First-principles data

r2SCAN+SOC gives HgAl2 [#225] an average volume per atom of 20.1 Å^3/atom. r2SCAN predicts that WAl3 [#12] has an average volume per atom of 15.0 Å^3/atom. SCAN+rVV10 gives CaScSe2 [#123] an average volume per atom of 22.7 Å^3/atom. As measured, CaO (Fm-3m) has a volume of 13.92 Å³/atom (298 K, diffraction). revTPSS gives rock-salt CaO [#225] an average volume per atom of 13.9 Å^3/atom. r2SCAN+rVV10 gives SrEuI4 [P2/m] an average volume per atom of 44.6 Å^3/atom. HSEsol gives InAl6Sb3As4 [#12] (at a pressure of 8 GPa) an average volume per atom of 18.9 Å^3/atom. r2SCAN+rVV10 gives RuPdNi2 [#123] (remark: doubtful: a missing or small moment may come from starting with too little spin, or none) an average volume per atom of 12.2 Å^3/atom. r2SCAN predicts that Zr3C2Bi2 [#166] has an average volume per atom of 20.4 Å^3/atom. r2SCAN gives VBO4 [#141] an average volume per atom of 7.9 Å^3/atom. MEAM (force field) predicts that Fe2Ni [#71] (-1% equibiaxial strain in (010)) (remark: doubtful: it relaxed to a cell whose proportions differ from the given one's by over 8%) has an average volume per atom of 11.5 Å^3/atom. r2SCAN gives Sc6Ge2P3Se [#12] an average volume per atom of 19.8 Å^3/atom. r2SCAN predicts that Zr13Rh2 [#2] has an average volume per atom of 21.8 Å^3/atom. LDA predicts that Pt5CuP [P4/mmm] (+2.4% uniaxial strain along [100]) has an average volume per atom of 14.5 Å^3/atom. Experimentally, BiF3 (Fm-3m) at ambient pressure has a volume of 12.09 Å³/atom (295 K, diffraction). PBEsol+D3(BJ) predicts that BiF3 [#194] (at a pressure of 7.5 GPa) has an average volume per atom of 11.9 Å^3/atom. PBEsol gives Zr6As2O [C2/m] an average volume per atom of 18.0 Å^3/atom. r2SCAN gives Ti4Fe2Pd3Sn4 [#137] an average volume per atom of 18.2 Å^3/atom. r2SCAN+D4 gives ordered SrTe0.25Se0.75 [#166] an average volume per atom of 32.2 Å^3/atom. LDA predicts that ordered Ge0.5Si0.5C [#25] has an average volume per atom of 11.4 Å^3/atom. r2SCAN gives Ta3Bi13H4 [#51] an average volume per atom of 26.2 Å^3/atom. r2SCAN+rVV10 gives BiInGe2Te6 [#146] an average volume per atom of 32.8 Å^3/atom. AM05 predicts that V3W2Al [P4/mmm] has an average volume per atom of 14.2 Å^3/atom. r2SCAN+rVV10 predicts that BaSrIr2Si2 [#99] has an average volume per atom of 25.9 Å^3/atom. r2SCAN+rVV10 gives Cs3TlI4 [#229] an average volume per atom of 44.3 Å^3/atom. r2SCAN+U gives CdNi(SO4)2 [P-3m1] an average volume per atom of 12.0 Å^3/atom. r2SCAN gives LaCuGe [P-6m2] an average volume per atom of 22.0 Å^3/atom. PBEsol predicts that K2CdTe2 [Ibam] has an average volume per atom of 37.3 Å^3/atom. r2SCAN predicts that GdNiGeSi [#63] has an average volume per atom of 17.0 Å^3/atom. r2SCAN+rVV10 predicts that TlCd3O(OH)4F3 [#1] has an average volume per atom of 11.3 Å^3/atom. r2SCAN+rVV10 gives ScInTe3 [#160] an average volume per atom of 33.0 Å^3/atom. HSE06 predicts that K2NiF4-type K2CoF4 has an average volume per atom of 15.7 Å^3/atom. r2SCAN+U+rVV10 gives TiSnO2 [#166] an average volume per atom of 14.6 Å^3/atom. r2SCAN predicts that Mg5NiAg2 [#55] has an average volume per atom of 17.8 Å^3/atom.